Simulation summary

With r²SCAN+rVV10, we obtain for the CaSe (100)/LaCuOSe (100) interface a work per unit area to separate the interface into two free surfaces of 0.811 J/m^2, a minimum interfacial distance of 2.46 angstrom and an interface dipole barrier of 0.719 eV.
With HSE06 + spin-orbit coupling, we obtain for valence-band holes in monoclinic CaZrGe2O7 (C2) a Seebeck coefficient at 300 K and a carrier concentration of 1e+18 cm⁻³ of 677 μV/K, a Seebeck coefficient at 300 K and a carrier concentration of 1e+19 cm⁻³ of 479 μV/K, a Seebeck coefficient at 300 K and a carrier concentration of 1e+20 cm⁻³ of 287 μV/K and a Seebeck coefficient at 300 K and a carrier concentration of 1e+21 cm⁻³ of 130 μV/K.
With DFT-r2SCAN, we obtain for cubic Zr9Ir7In14 (Fm-3m) a total spin moment (SOC included) of 0.13 μB per formula unit.
Calculations on Pb7Fe7F34 (P-1) with DFT-HSE06 yield a magnitude of the largest Fe magnetic moment within atomic spheres of 4.09 μB and a magnitude of the largest F magnetic moment within atomic spheres of 0.12 μB.
Calculations on tetragonal CrRhSnO6 (P42nm) with DFT-r2SCAN yield a formation energy from the elements of -1.60 eV atom⁻¹.
Calculations on negative charge carriers (e⁻) in cubic Mg6SiO8 (Fm-3m) with r²SCAN + spin-orbit coupling yield a Seebeck coefficient at 300 K and a carrier concentration of 1e+18 cm⁻³ of -374 μV/K, a Seebeck coefficient at 300 K and a carrier concentration of 1e+19 cm⁻³ of -186 μV/K and a Seebeck coefficient at 300 K and a carrier concentration of 1e+20 cm⁻³ of -55 μV/K.
Calculations on PrCrO3 (Pnma) (at 300 K) with r²SCAN+U yield a median MFP of heat-carrying phonons of 93 nm, a thermal-conductivity-weighted median phonon group velocity of 3.4 km s⁻¹ and a median τ of heat-carrying phonons of 23 ps.
Calculations on the MgCN2 (01-12)/In2O3 (100) interface with r²SCAN+rVV10 with HSE06 band edges yield a hole barrier from MgCN2 into In2O3 of 0.348 eV and an electron barrier from In2O3 into MgCN2 of 2.77 eV.
Calculations on cubic LaInSe2 (Fd-3m) with DFT-HSE06 yield a calculated VBM–CBM gap of 1.31 eV.
With r²SCAN + spin-orbit coupling, we obtain for BiF3 (Imm2) a valence-band spin splitting of 26 meV, a conduction-band spin splitting Δc of 330 meV and a SOC-induced spin-splitting parameter α (conduction band) of 1.0 eV Å.
Calculations on tetragonal Pb3SSe2 (I4/mmm) with DFT-r2SCAN yield a volume of 28.6 Å^3/atom.
Calculations on the CaZnF4 (001)/Si (100) interface with r²SCAN+rVV10 yield a work per unit area to separate the interface into two free surfaces of 1.22 J/m^2, a minimum interfacial distance of 1.67 angstrom and an interface dipole barrier of -0.744 eV.
With r²SCAN+U, we obtain for orthorhombic potassium manganate (Pnma) a first-order pressure coefficient of the electronic gap of -22.9 meV/GPa, a calculated slope of Eg versus the natural logarithm of volume of 0.70 eV, a calculated derivative of the smallest direct gap with respect to ln V of 0.70 eV, a normalized volume derivative of the magnetic moment, (V/M)(dM/dV) of 0.11 and a bulk modulus of elasticity of 30.5 GPa.
Calculations on the AlPSb (Sb content 31.25%)–AlGaAs (Al content 87.5%) heterointerface, (001) orientation, at the in-plane lattice constant of AlAs0.5P0.5 with HSE06 + spin-orbit coupling yield an electron barrier from AlP0.6875Sb0.3125 into Al0.875Ga0.125As of 0.219 eV, a hole barrier from AlP0.6875Sb0.3125 into Al0.875Ga0.125As of 0.402 eV, a calculated band gap of AlP0.6875Sb0.3125 of 1.205 eV and a calculated band gap of Al0.875Ga0.125As of 1.826 eV.
With DFT-r2SCAN, we obtain for orthorhombic BaFe2OS2 (Pmmn) a largest local spin moment inside an integration sphere of 2.94 μB and a total energy of the lowest non-AM ordering minus that of the lowest AM ordering of -23 meV per magnetic atom. Experimentally, it has an ordered moment of 3.17 μB (for Fe, 1.8 K, neutron powder diffraction).
Calculations on the 99Ru Mössbauer effect in tetragonal RuPt4 (I4/m) with DFT-r2SCAN yield a δIS (Ru, rel. to Ru metal) of -0.39 mm/s, a Ru quadrupole coupling constant of -0.04 mm/s, a principal EFG component Vzz at the Ru site of -0.48 ×10²¹ V/m² and an asymmetry parameter of the electric field gradient at Ru of 0.00.